{"compound": "Cd6S2SeTe3", "space_group": "P3m1", "system": "-0.8% biaxial strain in the (10-10) plane", "method": "r²SCAN", "calculated smallest direct gap [eV]": 0.423}
{"compound": "Hf2N2Se", "space_group": "P-3m1", "method": "HSE12", "calculated smallest direct gap [eV]": 3.128, "median energy of the optical transitions [eV]": 6.950}
{"compound": "copper zinc germanium sulfide", "space_group": "Ama2", "method": "r2SCAN0", "calculated smallest direct gap [eV]": 2.443, "measured": "Cu2ZnGeS4 (Pmn21): smallest direct gap = 2.38 eV (300 K, electrolyte electroreflectance)"}
{"compound": "In6AlSb7", "space_group": "R3m", "system": "-1.5% uniaxial strain along [1-100]", "method": "r²SCAN", "calculated smallest direct gap [eV]": 0.182}
{"compound": "Y5AgSe8", "space_group": "I-4", "method": "r²SCAN", "calculated smallest direct gap [eV]": 2.116}
{"compound": "CH8N4O4Te", "space_group": "P-1", "system": "+2% biaxial strain in the (100) plane, other dimensions held", "method": "r2SCAN+D3(BJ)", "calculated smallest direct gap [eV]": 3.515}
{"compound": "Pb3MgSnTe5", "space_group": "R3m", "method": "rev-vdW-DF2", "calculated smallest direct gap [eV]": 0.597}
{"compound": "herzenbergite (tin monosulfide)", "system": "+1% biaxial strain in the (100) plane", "method": "HSEsol", "calculated smallest direct gap [eV]": 1.726, "measured": "unstrained SnS (orthorhombic, Pnma): smallest direct gap = 1.3 eV"}
{"compound": "ordered Rb1.5K0.5S", "space_group": "P-4m2", "method": "WC", "calculated smallest direct gap [eV]": 2.248}
{"compound": "Cs2HgClBr3", "space_group": "Immm", "system": "-0.5% biaxial strain in the (100) plane", "method": "DD-r2SCANH", "calculated smallest direct gap [eV]": 4.359}
{"compound": "As2SSe2", "space_group": "R-3m", "system": "at 8 GPa", "method": "HSE06+D3(BJ)", "calculated smallest direct gap [eV]": 0.196}
{"compound": "In2Ga2P3As", "space_group": "Pm", "system": "+1.5% biaxial strain in the (001) plane", "method": "r²SCAN", "calculated smallest direct gap [eV]": 0.574}